First-principles data

We ran DFT (r2SCAN) on Ta2OsPtSn2 intermetallic [P-4m2] (NSP calculation) and found that its atomic volume is 20.1 Å³ per atom.

When lithium titanium telluride (LiTiTe2) [R3m] is calculated with r²SCAN+rVV10, the ρ is 5.52 g cm⁻³, the energy relative to competing phases is 44 meV/atom and the cohesive energy of the solid is 3.83 eV/atom.

When cerium telluride (Ce3Te4) [I-43d] is calculated with DFT (r2SCAN), the magnetic moment per atom is 0.57 μB/atom.

We ran PBE+rVV10L on a free-standing 2D crystal of GeP [C2/m] (2 monolayers) (remark: doubtful: it includes the strain energy of another functional's geometry) and found that its energy of cleavage is 0.65 J m-2.

We ran DFT (r2SCAN) on manganese vanadium oxide (MnVO4) [I41md] and found that its maximum local magnetic moment is 2.62 Bohr magnetons.

When MnIr3Al2 [P-3m1] is calculated with DFT (r2SCAN), the maximum local magnetic moment is 3.77 Bohr magnetons, the net magnetization is 0.00 T, the absolute spin polarisation at the Fermi level is 0.0 % and the FM stabilisation energy against the most favourable competing order is -21.7 meV per magnetic atom.

When 1T-NbTe2 [P-3m1] is calculated with r²SCAN+rVV10, the ρ is 7.10 g cm⁻³, the energy relative to competing phases is 34 meV/atom, the cohesive energy of the solid is 4.44 eV/atom and the D(EF) is 0.66 per eV per atom. In experiments on NbTe2 (C2/m), the density is 7.6 g/cm³.

We ran DFT (r2SCAN) on lanthanum platinum arsenide (LaPt3As) [P4/nmm] and found that its ρ is 13.73 g cm⁻³, its energy relative to competing phases is 35 meV/atom, its cohesive energy of the solid is 5.77 eV/atom and its D(EF) is 0.36 per eV per atom.

We ran r²SCAN+rVV10 on Hf5Ge3Te4 [P-3m1] and found that its ρ is 9.11 g cm⁻³, its energy relative to competing phases is 12 meV/atom, its cohesive energy of the solid is 5.48 eV/atom and its D(EF) is 0.22 per eV per atom.

When barium gallium tin hydride (Ba2Ga3SnH3) [P3m1] is calculated with LAK, the theoretical difference between the direct and fundamental band gaps (LAK) is 0.00 eV.

We ran DFT (r2SCAN) on ZnMn2GeN4 [I-42m] and found that its atomic volume is 11.6 Å³ per atom.

We ran DFT (PBE) on Zr2RuPd intermetallic [Fm-3m] and found that its ρ is 8.92 g cm⁻³, its energy relative to competing phases is 65 meV/atom, its cohesive energy of the solid is 6.31 eV/atom and its D(EF) is 0.90 per eV per atom.

We ran r²SCAN, of the electrons alone, at long wavelengths on KAuTe [Pmma] and found that its refractive index anisotropy (Δn) is 0.885.

When Sr2SiAs2F2 [P-4m2] is calculated with r²SCAN+rVV10, the ρ is 4.63 g cm⁻³, the energy relative to competing phases is 67 meV/atom and the cohesive energy of the solid is 4.59 eV/atom.

When potassium molybdenum oxide (K2Mo3O10) [C2/c] is calculated with hybrid DFT (HSE06), the theoretical electronic band gap is 4.82 eV.

When Li2MnOS [I212121] is calculated with DFT (r2SCAN), the theoretical electronic band gap is 1.67 eV.

When calcium yttrium phosphide (Ca3Y5P4) [R-3m] is calculated with DFT (r2SCAN), the ρ is 3.22 g cm⁻³, the energy relative to competing phases is 26 meV/atom, the cohesive energy of the solid is 4.59 eV/atom and the D(EF) is 0.44 per eV per atom.

When Ba3Fe2O5 [Immm] is calculated with r²SCAN+U, the magnetic moment per atom is 0.00 μB/atom.

When rock salt NaBr is calculated with PET-OMAD-S (machine-learned potential), the GH is 12.31 GPa, the VRH Young's modulus is 30.83 GPa, the C11 is 44.69 GPa, the C12 is 8.74 GPa, the C44 is 9.52 GPa and the maximum phonon frequency at Γ (simulation cell) is 149.9 cm^-1. Experimentally, NaBr (Fm-3m) has a shear modulus of 11.6 GPa, a Young's modulus of 28 GPa (cubic, 293 K, polycrystal average from single-crystal data), a C11 of 38.7 GPa (rock-salt, single crystal, 293 K), a C12 of 9.7 GPa (rock-salt, single crystal, 293 K) and a C44 of 10.15 GPa (single crystal, 298 K).

When titanium vanadium oxide (TiVO4) [Imm2] is calculated with r²SCAN+rVV10, the ρ is 4.07 g cm⁻³, the energy relative to competing phases is 50 meV/atom, the cohesive energy of the solid is 6.52 eV/atom and the D(EF) is 0.17 per eV per atom.

When (C5H6S4Br)2(Br2)(Br3)2 [P-1] is calculated with r²SCAN+D4, the ρ is 2.68 g cm⁻³ and the energy relative to competing phases is 148 meV/atom.

We ran DFT (r2SCAN) on lanthanum platinum silicide (LaPt2Si2) [P4/nmm] and found that its ρ is 10.63 g cm⁻³, its energy relative to competing phases is 47 meV/atom, its cohesive energy of the solid is 6.07 eV/atom and its D(EF) is 0.46 per eV per atom.

When MgCN2 [R-3m] is calculated with DFT (PBEsol), the GH is 25.31 GPa, the VRH Young's modulus is 70.22 GPa, the C11 is 149.2 GPa, the C12 is 45.58 GPa and the C13 is 61.53 GPa.

When lithium vanadium rhodium arsenide (Li2VRhAs2) [P-4m2] (double counting: fixed, kelvin: 600) is calculated with PBEsol+DMFT at 600 K with a fixed double counting, paramagnetic, the DMFT-calculated electronic gap of the paramagnet is 0.0 eV, the mass enhancement m*/m from DFT+DMFT is 1.7, the DMFT Sommerfeld coefficient Cel/T per formula unit is 23.5 mJ/(mol K²), the largest dynamically screened local magnetic moment along a single axis in the paramagnetic phase (DMFT) is 0.9 Bohr magnetons and the maximum DMFT instantaneous local moment √⟨m_z²⟩ is 2.03 Bohr magnetons.

When ScRh4Ge2 [P42/mnm] is calculated with DFT (r2SCAN), the magnetic moment per atom is 0.00 μB/atom.

We ran DFT (PBEsol) on hexagonal La2O3 [P-3m1] (+0.5% uniaxial strain along [11-20]) (remark: without LO-TO splitting) and found that its highest optical phonon frequency at Γ is 439 cm^-1. In experiments on unstrained La2O3 (P-3m1), the highest zone-centre phonon is 408 cm⁻¹ (single crystal, Raman spectroscopy).

We ran HSE06@PBE on HfPbSi2O8 [I-4m2] and found that its theoretical electronic band gap is 2.68 eV.

When galena (PbS) (ε_biax = +1.5% in the (001) plane) is calculated with GW (G0W0 from PBE), the theoretical electronic band gap is 0.81 eV. Experiment gives unstrained PbS (Fm-3m) a band gap of 0.41 eV (direct).

When K2CN2 [Cmc21] is calculated with DFT (r2SCAN), the magnetic moment per atom is 0.00 μB/atom.

We ran DFT (r2SCAN) on RbAu4In2 intermetallic [I4/mcm] (+1.6% [001] uniaxial strain) and found that its mean lateral strain ε_lat is -0.850 %.

We ran PBE+D3(BJ) on a free-standing 2D crystal of tin copper oxide (SnCuO2) [P4mm] (thickness 1 layer) and found that its energy of cleavage is 0.36 J m-2.

We ran DFT (PBEsol) on TaRhAl2 intermetallic [P4/mmm] (constrained to the TaRhCo2 lattice) and found that its density of states within about 0.2 eV of the Fermi energy is 0.461 states/eV per atom, its avg. Fermi velocity vF is 5.470 10⁵ m/s, its Drude ħω_p (rms average over x, y and z) is 6.057 eV, its bare in-plane plasma frequency ωp,ab is 6.687 eV, its Drude ħω_p (c-axis component) is 4.541 eV and its directionally averaged resistivity–mean free path product is 9.582 10⁻¹⁶ Ω m².